Simulation summary

crystal  symmetry  case  theory  remark  result  expt.
a-Ti–O (33.3 at.% Ti and 66.7 at.% O)  -  cobalt at an interstitial site, site-averaged  HSE  this method failed its lab check; a learned potential made the glass; the carrier often lies away from the defect  transition level above valence band (+1/0) 3.56 eV; transition level below conduction band (+1/0) 0.68 eV; transition level above valence band (+2/0) 3.56 eV; transition level below conduction band (+2/0) 0.69 eV  -
ZnGaAlTe2Se2  P1  -  r²SCAN  -  refractive indices for light polarised (at θ = 83° from z and φ = 178° from x) 2.657; refractive indices for light polarised (at θ = 61° from z and φ = 84° from x) 2.677; refractive indices for light polarised (at θ = 30° from z and φ = −80° from x) 2.746  -
Sr2AlVO5  Ima2  -  r²SCAN+U  -  energy above hull 0.0 meV/atom; density 4.70 g/cm³  -
LaClBrI  No. 160  -  rVV10  -  formation energy -2.16 eV/atom  -
RhNaO2  No. 194  -  HSE  -  theoretical band gap 3.07 eV  RhNaO2 (R-3m): band gap = 1.8 eV (298 K, UV-vis diffuse reflectance)
Bi3Ba5  No. 193  -  r²SCAN+rVV10  -  specific heat at 300 K 0.155 J/(g K)  -
Ti3Se5  C2/c  -  r²SCAN  -  lattice constant a 12.26 Å; lattice constant b 6.236 Å; lattice constant c 9.449 Å; density 5.347 g/cm³; mean distance to the nearest neighbour 2.515 Å; β of the conventional cell 112.2 °  -
Pt12Rh3Ru  No. 123  -  r²SCAN  -  magnetic moment 0.00 μB/atom  -